## Ca12Bi7Ge12AsO48 (space group R-3)
r²SCANh results
net moment: 0.00 μB per atom

## BaSiF6 (space group R-3m)
DFT (PBEsol) results
energy of formation: -3.58 eV per atom
observed: formation enthalpy = -705.6 kcal/mol (298 K)

## Li2NbF6 (space group P-31m), Li–Nb antisite pair, charge: 0
r2SCAN meta-GGA results
energy to exchange two nearby atoms: 3.83 eV

## Rh2O3(II)-type Ga2O3, -2% [001] uniaxial strain
DFT (PBEsol) results
volume: 9.4 Å³ per atom
observed: unstrained Ga2O3 (C2/m): volume = 10.44 Å³/atom (273 K, diffraction)